Calculations on HfSiO4 (space group I41/amd) (at 12 GPa) with GLLB-SC yield a theoretical electronic band gap of 9.10 eV. When HfSiO4 (amorphous) at ambient pressure is measured, the band gap is 6.0 eV.
Calculations on SnSiO4 (space group P21/c) (+2.4% biaxial strain in the (001) plane, other dimensions held) with DFT-PBEsol yield an electron band mass of 0.26 m_0.
With PBE+D3(BJ), we obtain for In3Sb2As (space group P3m1) a theoretical electronic band gap of 0.00 eV.
Calculations on BiIO4 (space group C2221) with r2SCAN+rVV10 yield a ΔE_f of -0.81 eV per atom.
Calculations on S substituting for Br in AgNaBr2 (space group R-3m) (1 in 14) with hybrid DFT (HSE06) yield a theoretical widest band gap in the vicinity of the Fermi level of 2.474 eV, a theoretical energy gap between occupied and unoccupied states of 0.726 eV, a total spin moment per cell of 1 μ_B and a largest local magnetic moment (spin contribution) of 0.295 μ_B.
With DFT (r2SCAN), we obtain for TiMoN (space group P3m1) an atomic volume of 12.1 A^3/atom.
Calculations on Nb2AsP (space group P-6m2) with DFT-PBEsol (remark: doubtful) yield a bulk resistivity at room temperature of 23.9 uOhm cm.
Calculations on B2 RuAl (space group Pm-3m) (+1.6% uniaxial strain along [110], other dimensions held) with DFT-PBEsol yield an electron-phonon coupling constant λ of 0.379 and an electron mean free path at 300 K of 8.368 nm.
Calculations on pyrite-type CoPS with DFT (r2SCAN) yield a ΔE_f of -0.59 eV per atom.
With r2SCAN+rVV10, we obtain for RbLiCl2 (space group Cmcm) a ΔE_f of -2.20 eV per atom.
Calculations on Cu2O with Li impurities at 10^19 cm⁻³, grown at 1020 °C under conditions corresponding to 0.25 on a scale from anion-poor (0) to anion-rich (1) with HSE06 with PBEsol spin-orbit and vibrational shifts yield an E_A − E_V of 0.145 eV.
With hybrid DFT (HSE06), we obtain for BeAl2O4 (space group P-3m1) a theoretical direct band gap of 8.41 eV, a density of 3.69 g/cm^3 and an energy relative to the most stable decomposition products of 59 meV per atom. Measurements on BeAl2O4 (Pnma) find a band gap of 9.0 eV (approximate value). Measurements on BeAl2O4 (chrysoberyl, Pnma) find a density of 3.71 g/cm³ (single crystal, specific gravity).
With r2SCAN+U, we obtain for Li9Fe5O14 (space group C2/m) a ΔE_f of -1.85 eV per atom.
With DFT-PBEsol, we obtain for Heusler TaNi2Ga a C44 of 93.26 GPa and a Poisson's ratio (Voigt–Reuss–Hill average) of 0.401.
With PET-OMAD-S (machine-learned potential), we obtain for RbO3Br (space group R3m) (+1% biaxial strain in the (0001) plane) an atomic volume of 18.0 A^3/atom.
With DFT (LDA), we obtain for PtAl (space group P4/mmm) (remark: doubtful: it includes the strain energy of another functional's geometry) a ΔE_f of -0.92 eV per atom. Measurements on PtAl (P213) find a formation enthalpy of -47.95 kcal/mol (298 K).
With PET-OMAD-S (machine-learned potential), we obtain for rock-salt TaC (space group Fm-3m) (at 2 GPa) a bulk modulus B of 316 GPa. In the lab, TaC (rock salt, Fm-3m) at ambient pressure shows a bulk modulus of 283 GPa (single crystal, from measured single-crystal elastic constants).
With the Bethe-Salpeter equation (on r2SCAN's bands), we obtain for K2MgGeCl6 (space group Fm-3m) a S_1 exciton binding energy (BSE) of 0.622 eV, an E(first bright exciton) − E(S_1) of 0.000 meV, a total oscillator strength of the lowest bright exciton of 4.21 per nm³, an oscillator strength of the first bright exciton along its strongest polarization direction of 4.2 per nm³ and an energy of the lowest singlet exciton relative to the lowest triplet of 949.1 meV.
With DFT (r2SCAN), we obtain for Ba3Ge4 (space group C2/m) a ΔE_f of -0.65 eV per atom.
With WC, we obtain for D022 NbAl3 (space group I4/mmm) a near-Fermi-level density of states (DOS, window half-width ≈ 0.4 eV) of 0.154 states/eV per atom.
With DFT-PBEsol, we obtain for Ir3Rh (space group Pm-3m) an atomic volume of 13.9 A^3/atom.
Calculations on Cu3MgBr5 (space group P1) with r2SCAN+rVV10 yield a density of 4.62 g/cm^3 and an atomisation energy per atom of 3.13 eV per atom.
Calculations on GeSbTe2I (space group P-3m1) (start: r²SCAN) with G0W0@r2SCAN yield a minimum direct G0W0 band gap (r2SCAN starting point) of 1.15 eV and an offset of the smallest direct gap above the band gap in G0W0 starting from r2SCAN of 0.04 eV.
With PET-OMAD-S (machine-learned potential), we obtain for CrB-type CaSi (+0.8% biaxial strain in the (001) plane) an atomic volume of 23.3 A^3/atom. Experimentally, unstrained CaSi (Cmcm) has a volume of 24.22 Å³/atom (diffraction).
Calculations on NaBe2(BO3)F2 (space group Cc) with r2SCAN, of the electrons alone, at long wavelengths yield a double refraction of 0.085 and an optical refractive index of 1.371.
With r2SCAN+U, we obtain for LaYMn2O6 (space group Pmc21) a maximum local magnetic moment of 3.35 μ_B, a spontaneous magnetization of 0.78 T and an energetic preference for ferromagnetism over the lowest-lying alternative ordering of 2 meV per magnetic atom.
With DFT (r2SCAN), we obtain for LuScNi3B6 (space group Amm2) a density of 7.09 g/cm^3, an energy relative to the most stable decomposition products of 6 meV per atom, an atomisation energy per atom of 6.03 eV per atom and a density of states at the Fermi level of 0.40 per eV per atom.
With MS2, we obtain for Tl2MnGeTe4 (space group I-42m) a largest local magnetic moment (spin contribution) of 4.212 μ_B.
With r2SCAN+rVV10, we obtain for RhSeCl (space group P-3m1) a density of 5.90 g/cm^3 and an atomisation energy per atom of 4.04 eV per atom.
Calculations on rock-salt CaS (space group Fm-3m) (+1.6% biaxial strain in the (111) plane) with GW (G0W0@LDA) yield a theoretical minimum vertical band gap of 4.965 eV. In experiments on unstrained CaS (NaCl structure, Fm-3m), the smallest direct gap is 5.34 eV (2 K, at X).
Calculations on Heusler LiNi2Ge (space group Fm-3m) with DFT (r2SCAN) yield a ΔE_f of -0.32 eV per atom.
Calculations on Ca2Ni3Sn (space group P63/mmc) with DFT (r2SCAN) yield a theoretical electronic band gap of 0.00 eV.